Calculations on electrons in ZrF4 (P21/c) with HSE06+SOC yield a highest power factor normalised by the relaxation time at 300 K of 7.0 ×10¹⁰ W/(m K² s), a highest power factor normalised by the relaxation time at 600 K of 17 ×10¹⁰ W/(m K² s) and a highest power factor normalised by the relaxation time at 900 K of 23 ×10¹⁰ W/(m K² s).
Calculations on AuCd3Ba2Ge4 (C222) with r2SCAN yield an average volume per atom of 24.3 Å3/atom.
With r2SCAN, we obtain for ZnNaPOS3 (P1) an average volume per atom of 20.6 Å3/atom.
With r2SCAN, we obtain for Sr3Pt4As4 (Pmmm) a ħω_p of 3.02 eV, a root-mean-square Fermi velocity of 4.36 ×10⁵ m/s, a product of resistivity and mean free path of 27.1 ×10⁻¹⁶ Ω m², a minimum plasma energy ħω_p of 2.45 eV, a highest plasma frequency ωp in any direction of 3.66 eV and a product of resistivity and electron mean free path along the most favourable axis of 18.6 ×10⁻¹⁶ Ω m².
With r²SCAN with HSE06 band edges, we obtain for a fluorine-for-oxygen substitution (F(O)) in SiP2O7 (P63/m) (crystallographic site 12i, (x, y, z) = (0.06, 0.33, 0.09)) an E_ZPL (hole capture, initial charge -1) of 4.10 eV, a lattice reorganization energy λ (h⁺ capture, initial q = -1) of 1.69 eV, a mean phonon energy ħω for hole capture at q = -1 of 84 meV, a lower bound on the electron–phonon coupling strength (Huang–Rhys S) for hole capture at defect charge -1 of 20.2, a classical energy barrier for hole capture by multiphonon emission at charge -1 of 0.86 eV and a vertical emission energy for radiative hole capture by the -1 state of 2.41 eV.
With r2SCAN, we obtain for the (001) face of Ti2HfN2 (Immm) (top layer a half layer of Hf, then N) a mean in-plane tensile surface stress of 0.9 N/m.
With PBEsol, we obtain for Mg2SrP2O8 (R-3) (remark: without LO-TO splitting) a highest phonon wavenumber at q = 0 (without LO–TO splitting) of 1160 cm^-1.
Calculations on BaSrAu2Sb2 (P-3m1) with r²SCAN+rVV10 yield an electric field gradient (EFG) Vzz at barium nuclei of -0.77 ×10²¹ V/m², a quadrupole asymmetry parameter for barium of 0.00, a magnitude of CQ(Ba) of 4.39 MHz, a highest Ba NQR frequency of 2.19 MHz, an electric field gradient (EFG) Vzz at strontium nuclei of 0.05 ×10²¹ V/m² and a quadrupole asymmetry parameter for strontium of 0.00.
With r²SCAN+rVV10, we obtain for AlSnTe3 (P-31m) (-1% biaxial strain in the (0001) plane) an elastic strain energy of 2.278 meV atom⁻¹ and a mean in-plane stress (negative in compression) of -1.157 GPa.
With r²SCAN+SOC, we obtain for the (11-20) face of Ga2NiBa (R-3m) (8.3 Å thick film) a specific surface energy of 0.84 J/m2.
With r²SCAN+rVV10, we obtain for C16H18Au2Cl2S2 (P21/c) an energy above the convex hull of 117 meV atom⁻¹, a cohesive energy Ec of 4.63 eV/atom, a crystal density of 2.73 g cm⁻³ and a DFT+SOC formation energy of -0.081 eV/atom.
Calculations on the (010) face of TaLi2O3 (C2/m) (13.2 Å thick film) with PBEsol yield a surface ionization potential (IP) of 3.51 eV.
With r²SCAN+U, we obtain for Na8Cu4Ti3SnO16 (P-1) (remark: the magnetic order is undecided) a net spin moment of 0.12 Bohr magnetons per atom.
Calculations on Pd2AsTe (P-6m2) with r2SCAN yield an average volume per atom of 19.7 Å3/atom.
With r²SCAN+rVV10 and r²SCAN, we obtain for In2Ca3As4 (Pnnm) a dimensionless Fröhlich coupling strength for electrons of 0.336, an e⁻ polaron binding energy of 8.4 meV, an effective mass of the electron polaron of 0.11 mₑ, a Fröhlich polaron coupling constant for holes of 0.503, a hole polaron stabilization energy of 13 meV and a mean polar LO phonon energy of 25 meV.
Calculations on a boron-for-silicon substitution (B(Si)) in C40 WSi2 with HSE06 yield a (0/-1) level relative to the valence band maximum of 0.00 eV and a (0/-1) level's depth below the conduction band minimum of 0.44 eV.
In experiments on Ni4B3 (Pnma), a = 11.954, b = 2.982, c = 6.568 Å (diffraction, on the paper's own axes). With PBE+D3, we obtain for o-Ni4B3 a unit-cell parameter a of 11.838 Å, a b of 2.972 Å and a unit-cell edge length c of 6.512 Å.
With r2SCAN, we obtain for NaRaScB2O6 (R-3) an energy above the convex hull of 0.0 meV atom⁻¹, a cohesive energy Ec of 6.25 eV/atom, a crystal density of 4.74 g cm⁻³ and a DFT+SOC formation energy of -2.979 eV/atom.
Calculations on La5BaSe8 (I-4) (lattice fixed to that of BaLa5S8) with PBEsol yield a bulk modulus B of 109 GPa.
With r²SCAN+rVV10 with HSE06 band edges, we obtain for a film of CsF (100) (Fm-3m) on SnF3 (100) (Fm-3m) a valence band offset (CsF relative to SnF3) of -3.07 eV and a conduction band offset (CsF relative to SnF3) of 0.309 eV.
Calculations on K3NpS4 (P2/c) with HSE06 yield a calculated min. direct gap of 1.20 eV.
Calculations on InFe2Br6Cl2 (P1) with r²SCAN+U+rVV10 yield an energy above the convex hull of 143 meV atom⁻¹ and a crystal density of 3.68 g cm⁻³.
With r²SCAN+rVV10, we obtain for MgTlCs2Cl5 (Immm) an electric field gradient (EFG) Vzz at cesium nuclei of -8.79 ×10²¹ V/m², a quadrupole asymmetry parameter for cesium of 0.10, a magnitude of CQ(Cs) of 0.729 MHz, a highest Cs NQR frequency of 0.156 MHz, an electric field gradient (EFG) Vzz at thallium nuclei of 4.64 ×10²¹ V/m² and a quadrupole asymmetry parameter for thallium of 0.60.
With optPBE-vdW, we obtain for Al3Mn2Ru (P4/mmm) a density of states N(E) averaged over approximately EF ± 0.2 eV of 0.744 states/eV per atom, a spin polarization ratio near the Fermi energy of -60.58 %, a maximum site-projected spin moment of 2.131 μ_B, a magnetocrystalline anisotropy energy (positive for an easy axis) of 0.067 meV atom⁻¹, a K_MCA (> 0 for an easy axis) of 0.806 MJ/m³ and an orbital magnetic moment μL of the most magnetic species of 0.045 μ_B.